DFT results

ThNa2Cl6 (P-31m, trigonal) / rVV10 / hole effective mass (harmonic mean over directions): 1.454 m_0 / G_Hill: 6.61 GPa / polycrystalline Young's modulus (Hill): 17.14 GPa / C11: 30.99 GPa / C12: 11.22 GPa / C13: 6.76 GPa
InZrSc2 (P4/mmm, tetragonal), -1% (001) biaxial strain / DFT-HSE06 / min. optical phonon freq. at Γ (imag. as negative): 110.5 cm^-1
K2SiS3 (C2/m, monoclinic) / DFT-HSE06 / computed VBM–CBM gap: 3.78 eV
NpAgCsS3 (Cmcm, orthorhombic) / r²SCAN+rVV10 / density of states effective mass for electrons: 5.9 m_0 / effective density of states for electrons at T = 300 K: 3.6e+20 per cm³ / separation between the lowest conduction band and the next one of the same spin: 0.00 eV / energy offset to the CBM of the other spin channel: 0.82 eV / hole effective mass: 2.9 m_0 / effective hole mass for density of states calculations: 4.4 m_0
C14H12N2O4 (P-1, triclinic) / r²SCAN+D4 / V/N: 9.3 A^3/atom [experimental value: volume = 9.58 Å³/atom (150 K, diffraction)]
Ba2C2Te (C2/m) / r²SCAN+D3(BJ)-ATM / V/N: 31.0 A^3/atom
Sc2AsS (P6_3/mmc, hexagonal) / DFT-PBEsol / min. optical phonon freq. at Γ (imag. as negative): 89.07 cm^-1 / phonon-limited basal-plane resistivity at 300 K: 18.75 μΩ cm / c-axis electron-phonon resistivity at 300 K: 39.26 μΩ cm / dimensionless electron–phonon coupling λel-ph: 0.262 / electronic mean free path at T = 300 K: 7.645 nm
D03 Ta3W (Fm-3m) / DFT-r2SCAN / net magnetization: 0.00 Bohr magnetons per atom
InHf3C2 (P6_3/mmc, hexagonal) / DFT-r2SCAN / compression modulus: 160 GPa
AlAuMg2Se4 (I-42m, tetragonal), holes / r²SCAN with spin–orbit coupling / thermoelectric power at 600 K and a carrier density of 1e+18 cm⁻³: 790 uV/K / thermoelectric power at 600 K and a carrier density of 1e+19 cm⁻³: 592 uV/K / thermoelectric power at 600 K and a carrier density of 1e+20 cm⁻³: 394 uV/K / thermoelectric power at 600 K and a carrier density of 1e+21 cm⁻³: 198 uV/K
InMg2N (P6_3/mmc, hexagonal) / DFT-r2SCAN / worst-axis resistivity scaling figure of merit ρ0 × λ: 54.9 ×10⁻¹⁶ Ω m²
YLaAs2 (R-3m, rhombohedral) / r²SCAN+rVV10 / principal EFG component Vzz at the As site: -0.01 ×10²¹ V/m²
Ta2HfSe4S2 (Pm, monoclinic) / r²SCAN+rVV10 / modulus of rigidity (G): 25.0 GPa / Young's modulus of elasticity: 63.3 GPa / transverse contraction ratio: 0.27 / ρ_calc: 7.59 g/cm3 / B: 34.0 GPa / universal anisotropy index A^U: 6.8
rhombohedral Sb2Te3, magnesium at the antimony position (MgSb) / r²SCAN+rVV10 with HSE06 band edges / acceptor ionization energy (0/1−): 0.00 eV / charge-state transition level (0/1−) under the CBM: 0.43 eV
Mg3Ir2RhIn3 (P-62m), neutral B interstitial, 27-atom cell / DFT-HSE06 / electronic density of states near the Fermi level (within about 0.4 eV): 0.314 states/eV per atom
Tl2SrO2 (R-3m) / DFT-HSE06 / computed VBM–CBM gap: 2.42 eV